| Formula | Symmetry | System | Functional | Remark | Result | experimental value |
|---|---|---|---|---|---|---|
| ZrSi2-type HfSi2 | - | 300 K | r2SCAN | metallic, and in good metals electrons carry most of the heat; the lattice part leaves out scattering by electrons, so may be too high | electronic contribution to the thermal conductivity at 300 K (Wiedemann–Franz law) 44 W/mK; lattice thermal conductivity (κl) along [100] 23 W/mK; b-axis lattice thermal conductivity 12 W/mK; phonon thermal conductivity parallel to c 28 W/mK | thermal conductivity = 18 W/(m K) (298 K) |
| SrPtSi3 | #107 | - | r2SCAN | metallic, and in good metals electrons carry most of the heat | electronic contribution to the thermal conductivity at 300 K (Wiedemann–Franz law) 32 W/mK; B/G 1.83; longitudinal sound velocity vL 5.28 km s⁻¹; transverse acoustic velocity 2.97 km s⁻¹; vm 3.30 km s⁻¹; Debye temperature θD 372 K; minimum lattice thermal conductivity 0.89 W/mK | Debye temperature = 343 K (polycrystal, calorimetric, low-temperature heat capacity) |
| α-Nb2C | #62 | 300 K | r2SCAN | metallic, and in good metals electrons carry most of the heat; the lattice part leaves out scattering by electrons, so may be too high | electronic contribution to the thermal conductivity at 300 K (Wiedemann–Franz law) 20 W/mK; lattice thermal conductivity (κl) along [100] 57 W/mK; b-axis lattice thermal conductivity 200 W/mK; phonon thermal conductivity parallel to c 52 W/mK | Nb2C (hcp, P63/mmc): thermal conductivity = 17 W/(m K) (296 K) |
| Cu3Sn | P63/mmc | - | r2SCAN | metallic, and in good metals electrons carry most of the heat | electronic contribution to the thermal conductivity at 300 K (Wiedemann–Franz law) 100 W/mK; B/G 2.80; longitudinal sound velocity vL 4.47 km s⁻¹; transverse acoustic velocity 2.20 km s⁻¹; vm 2.47 km s⁻¹; Debye temperature θD 305 K; minimum lattice thermal conductivity 0.85 W/mK | - |
| TiW3 | #123 | - | r2SCAN | metallic, and in good metals electrons carry most of the heat | electronic contribution to the thermal conductivity at 300 K (Wiedemann–Franz law) 77 W/mK; B/G 3.47; longitudinal sound velocity vL 4.79 km s⁻¹; transverse acoustic velocity 2.18 km s⁻¹; vm 2.46 km s⁻¹; Debye temperature θD 292 K; minimum lattice thermal conductivity 0.81 W/mK | - |
| NdAu2Al2 | #129 | - | r2SCAN | metallic, and in good metals electrons carry most of the heat | electronic contribution to the thermal conductivity at 300 K (Wiedemann–Franz law) 35 W/mK; B/G 2.51; longitudinal sound velocity vL 4.13 km s⁻¹; transverse acoustic velocity 2.11 km s⁻¹; vm 2.36 km s⁻¹; Debye temperature θD 258 K; minimum lattice thermal conductivity 0.63 W/mK | - |
| Mg3AgAu2 | #123 | - | r2SCAN | metallic, and in good metals electrons carry most of the heat | electronic contribution to the thermal conductivity at 300 K (Wiedemann–Franz law) 120 W/mK; B/G 2.47; longitudinal sound velocity vL 3.79 km s⁻¹; transverse acoustic velocity 1.94 km s⁻¹; vm 2.18 km s⁻¹; Debye temperature θD 249 K; minimum lattice thermal conductivity 0.63 W/mK | - |
| HfIr5Al4 | #123 | - | r2SCAN | metallic, and in good metals electrons carry most of the heat | carrier thermal conductivity LσT at 300 K calculated with PBEsol 130 W/mK; B/G 1.90; longitudinal sound velocity vL 5.36 km s⁻¹; transverse acoustic velocity 2.98 km s⁻¹; vm 3.32 km s⁻¹; Debye temperature θD 409 K; minimum lattice thermal conductivity 1.1 W/mK | - |
| MnP-type ZrTe | - | 300 K | r2SCAN | metallic, and in good metals electrons carry most of the heat; the lattice part leaves out scattering by electrons, so may be too high | electronic contribution to the thermal conductivity at 300 K (Wiedemann–Franz law) 9.1 W/mK; κ_lat 7.1 W/mK; lattice contribution to thermal conductivity in the isotopically pure limit 7.4 W/mK; polycrystalline lattice thermal conductivity (100 nm grain size) 4.9 W/mK; lattice heat diffusivity 4.4 mm²/s; isochoric heat capacity per unit volume 1.60 MJ/(m³ K); heat-capacity-weighted anharmonic linewidth-to-frequency ratio in percent 0.72 | - |
| CsCu4S3 | #123 | - | r2SCAN | metallic, and in good metals electrons carry most of the heat | electronic contribution to the thermal conductivity at 300 K (Wiedemann–Franz law) 7.3 W/mK; B/G 2.16; longitudinal sound velocity vL 3.92 km s⁻¹; transverse acoustic velocity 2.10 km s⁻¹; vm 2.35 km s⁻¹; Debye temperature θD 262 K; minimum lattice thermal conductivity 0.64 W/mK | - |
| ScZrTe | #129 | - | r2SCAN | metallic, and in good metals electrons carry most of the heat | electronic contribution to the thermal conductivity at 300 K (Wiedemann–Franz law) 25 W/mK; B/G 3.37; longitudinal sound velocity vL 4.44 km s⁻¹; transverse acoustic velocity 2.05 km s⁻¹; vm 2.31 km s⁻¹; Debye temperature θD 242 K; minimum lattice thermal conductivity 0.59 W/mK | - |
| SmNiGe3 | #65 | - | r2SCAN | metallic, and in good metals electrons carry most of the heat | electronic contribution to the thermal conductivity at 300 K (Wiedemann–Franz law) 25 W/mK; B/G 1.46; longitudinal sound velocity vL 5.10 km s⁻¹; transverse acoustic velocity 3.05 km s⁻¹; vm 3.38 km s⁻¹; Debye temperature θD 382 K; minimum lattice thermal conductivity 0.90 W/mK | - |